Simulation summary

According to DFT-r2SCAN, Cu2HfTeSeS (C2/m) has an E(VB) − E(VB−1) of 0.45 eV. According to DFT-r2SCAN, the magnesium zinc nitride Mg2ZnN2 (I4/mmm) (remark: without LO-TO splitting) has a highest optical phonon frequency at Γ of 739 cm^-1. According to DFT-r2SCAN, LaSc5Al3 intermetallic (P6_3/mcm) has a Vzz(La) of 18.0 ×10²¹ V/m², an EFG asymmetry parameter η at the La site of 0.00, a La NQCC (absolute value) of 89.9 MHz, a highest La NQR frequency of 19.3 MHz, a Vzz(Al) of 0.72 ×10²¹ V/m² and an EFG asymmetry parameter η at the Al site of 0.97. According to DFT-r2SCAN, the potassium sodium zinc fluoride K3Na3ZnF8 (R-3m) has an in-plane (ab) electron effective mass of 0.58 m0 and an electron effective mass along c of 0.62 m0. At the DFT-r2SCAN level, the (021) surface of barium iridium oxide Ba4Ir3O10 (Cmce) (top layer Ir, then BaO and, on the other side, top layer BaO, then Ba) shows a mean surface excess energy per unit area of 1.07 J/m² and an azimuthally averaged mean surface stress (tensile > 0) of 1.0 N/m. At the DFT-r2SCAN level, AlCrSe3 (Pnma) (at 600 K) shows a median speed of the phonons responsible for heat conduction along the hardest heat-flow direction of 1.7 km s⁻¹ and a median phonon scattering time for heat-carrying modes in the direction of poorest heat conduction of 45 ps. At the DFT-PBEsol level, LaCoBi2 intermetallic (P4/nmm) shows a cell volume per atom of 25.1 Å^3/atom. According to PBE0, CsCl-type KH (Pm-3m) (biaxially strained by -1.2% in the (001) plane) has a cell volume per atom of 19.0 Å^3/atom. When unstrained KH (Fm-3m) is measured, the volume is 23.15 Å³/atom (diffraction). At the r2SCAN+rVV10 with HSE06 band edges level, the point defect N_Se in CsTeSe3 (P2_1/c) (crystallographic site 4e at (0.12, 0.6, 0.47), synthesis conditions most favoring the defect) (remark: further charges may be stable) shows an energy of defect formation with the Fermi level at the gap centre of 3.04 eV. At the r2SCAN+rVV10 level, Th(100) on top of ThN(100) shows a work of separation W_sep of 2.78 J/m², a closest atomic contact across the interface of 2.54 Å and a contact potential difference of 0.764 eV. At the rVV10 level, CdI2-type HfS2 (pressurized to 1 GPa) shows a min. optical phonon freq. at Γ (imag. as negative) of 141.9 cm^-1. According to GW (G0W0@r2SCAN), Ag3PO4 (P-43n) has a QP renormalization factor Z_VBM of 0.76 and a QP renormalization factor Z_CBM of 0.82.